PET-OMAD-S (machine-learned potential) gives ordered ZnSe<sub>0.25</sub>Te<sub>0.75</sub> (P-4m2) (remark: without LO-TO splitting) a highest-frequency Γ mode without LO–TO splitting of 208 1/cm. GGA-PBEsol predicts that Cu2As (P4/nmm) (remark: without LO-TO splitting) has a highest-frequency Γ mode without LO–TO splitting of 235 1/cm. r²SCAN+rVV10 predicts that HfLi<sub>2</sub>Cl<sub>6</sub> (C2/m) (remark: without LO-TO splitting) has a highest-frequency Γ mode without LO–TO splitting of 332 1/cm. In experiments on SnS2 (P-3m1) at ambient pressure, the highest zone-centre phonon is 339 cm⁻¹ (single crystal, room-temperature far-infrared reflectivity). PET-OMat-S+D3(BJ) (machine-learned potential) predicts that 2H-SnS<sub>2</sub> (P-3m1) (pressurized to 6 GPa) (remark: without LO-TO splitting) has a highest-frequency Γ mode without LO–TO splitting of 341 1/cm. rev-vdW-DF2 predicts that ordered AlSe<sub>0.5</sub>S<sub>0.5</sub> (R3m) (remark: without LO-TO splitting) has a highest-frequency Γ mode without LO–TO splitting of 467 1/cm. HSE gives CsSbO<sub>2</sub> (C2/c) (remark: without LO-TO splitting) a highest-frequency Γ mode without LO–TO splitting of 642 1/cm. MACE-MPA-0 (machine-learned potential) gives NbVCB (R3m) (remark: without LO-TO splitting) a highest-frequency Γ mode without LO–TO splitting of 637 1/cm. GGA-PBEsol predicts that Al<sub>2</sub>NP (P3m1) (remark: without LO-TO splitting) has a highest-frequency Γ mode without LO–TO splitting of 643 1/cm. MACE-MPA-0 (machine-learned potential) gives AlRu<sub>2</sub>Mo (Fm-3m) (remark: without LO-TO splitting) a highest-frequency Γ mode without LO–TO splitting of 295 1/cm. PET-OMat-S (machine-learned potential) predicts that GaAl<sub>2</sub>ScN<sub>4</sub> (R-3m) (remark: without LO-TO splitting) has a highest-frequency Γ mode without LO–TO splitting of 735 1/cm. In experiments on Li2O (antifluorite, Fm-3m) at ambient pressure, the highest zone-centre phonon is 520 cm⁻¹ (powder, Raman spectroscopy). GGA-PBEsol predicts that Li2O (Fm-3m) (at 10 GPa) (remark: without LO-TO splitting) has a highest-frequency Γ mode without LO–TO splitting of 598 1/cm. Measurements on NaBr (Fm-3m) find a highest zone-centre phonon of 135 cm⁻¹ (film, far-infrared transmission). PBEsol+D3(BJ) gives rock-salt NaBr (Fm-3m) (at 0.5 GPa) (remark: without LO-TO splitting) a highest-frequency Γ mode without LO–TO splitting of 165 1/cm. PET-OMAD-S (machine-learned potential) gives CsCl-type MgPd (Pm-3m) (remark: without LO-TO splitting) a highest-frequency Γ mode without LO–TO splitting of 246 1/cm. r²SCAN+rVV10 predicts that ZrCuLiS<sub>3</sub> (Cmcm) (remark: without LO-TO splitting) has a highest-frequency Γ mode without LO–TO splitting of 344 1/cm. DFT-LDA gives NaAs<sub>3</sub> (R-3m) (remark: without LO-TO splitting) a highest-frequency Γ mode without LO–TO splitting of 333 1/cm. r²SCAN+rVV10 predicts that Cs2CuPSe4 (C2) (remark: without LO-TO splitting) has a highest-frequency Γ mode without LO–TO splitting of 422 1/cm. GGA-PBEsol gives ordered W<sub>0.5</sub>Mo<sub>0.5</sub>Si<sub>2</sub> (Cmmm) (remark: without LO-TO splitting) a highest-frequency Γ mode without LO–TO splitting of 443 1/cm. Measurements on CdTe (F-43m) find a highest zone-centre phonon of 141 cm⁻¹ (Raman scattering). PET-OMAD-S (machine-learned potential) predicts that wurtzite CdTe (P6<sub>3</sub>mc) (remark: without LO-TO splitting) has a highest-frequency Γ mode without LO–TO splitting of 144 1/cm. GGA-PBEsol gives rock-salt HfC (Fm-3m) (-3% uniaxial strain along [001]) (remark: without LO-TO splitting) a highest-frequency Γ mode without LO–TO splitting of 550 1/cm. r²SCAN predicts that AcBN2 (Cmc21) (remark: without LO-TO splitting) has a highest-frequency Γ mode without LO–TO splitting of 1209 1/cm. GGA-PBEsol gives SnSi2Ge3 (P3m1) (remark: without LO-TO splitting) a highest-frequency Γ mode without LO–TO splitting of 392 1/cm. In experiments on In0.5Ga0.5P (alloy, F-43m), the highest zone-centre phonon is 372 cm⁻¹ (infrared transmission). GGA-PBEsol predicts that CuPt-type In<sub>0.5</sub>Ga<sub>0.5</sub>P (remark: without LO-TO splitting) has a highest-frequency Γ mode without LO–TO splitting of 351 1/cm. r²SCAN+rVV10 gives Ga<sub>2</sub>As<sub>2</sub>Te<sub>5</sub> (P-3m1) (remark: without LO-TO splitting) a highest-frequency Γ mode without LO–TO splitting of 289 1/cm. r²SCAN predicts that Nb<sub>2</sub>VCN<sub>2</sub> (P-6m2) (remark: without LO-TO splitting) has a highest-frequency Γ mode without LO–TO splitting of 676 1/cm.